formula & symmetry & system & method & remark & result & measured \\
\hline
Fm-3m VN(100) on Pnma LaLuO3(100) & - & - & r2SCAN+rVV10 & - & minimum interfacial distance 2.01 Å; interfacial dipole 0.70 eV & - \\
SrF2(111) with an Ag(001) overlayer & - & - & r2SCAN+rVV10 & - & equilibrium interfacial distance d0 2.61 Å & - \\
Ba3Cd2Bi2Sb2 & C2/m, no. 12 & - & r2SCAN+rVV10 & - & density 6.73 g/cc; formation energy with respect to competing phases 1 meV per atom; cohesive energy 3.12 eV per atom; density of states at the Fermi level 0.15 per eV per atom & - \\
amorphous titanium aluminum oxide (Al/(Ti+Al) = 0.12) & - & - & r2SCAN+rVV10 & a learned potential made the glass & high-frequency dielectric constant 5.30; static dielectric constant 28.7 & - \\
Cu5Zn6V6O26 & P-1 & - & r2SCAN+U & - & modulus of rigidity 43 GPa; Young modulus 110 GPa & - \\
Y3Zn4Al2 & C2/m & - & r2SCAN & - & ε2 at 0.5 eV excluding the intraband (Drude) term 57; ε2 at 0.75 eV excluding the intraband (Drude) term 31; ε2 at 1 eV excluding the intraband (Drude) term 23; ε2 at 1.25 eV excluding the intraband (Drude) term 27; ε2 at 1.5 eV excluding the intraband (Drude) term 19; ε2 at 2 eV excluding the intraband (Drude) term 10 & - \\
YPd3Au4 & I4/mmm & - & r2SCAN & - & CIELAB lightness L* 78; CIELAB a* (+ red, − green) -1; yellowness (b*) 0.00; CIELAB chroma C* 1 & - \\
Sc3SbS6 & R-3, no. 148 & - & r2SCAN+rVV10 & - & net magnetization 0.00 μB per atom & - \\
rock-salt TiC & Fm-3m, no. 225 & - & r2SCAN, at 300 K with vibrations & - & mean atomic volume 10.2 Å³ per atom & volume 10.13 Å³/atom (diffraction) \\
H10B2N2 & Pc & - & r2SCAN+rVV10 & - & C11 37.2 GPa; C12 13.4 GPa; C13 20.4 GPa; C22 24.8 GPa; C23 5.7 GPa; C33 31.5 GPa & - \\
BaHfSb2 & R-3m, no. 166 & - & PBEsol & without LO-TO splitting & maximum zone-center phonon frequency (no LO-TO splitting) 145 cm⁻¹ & - \\
ordered BeTe0.75Se0.25 & P-4m2, no. 115 & T = 600 K & r2SCAN & - & frequency ω at which the normalized cumulative κL reaches 50% 79 cm⁻¹; frequency ω at which the normalized cumulative κL reaches 90% 130 cm⁻¹ & - \\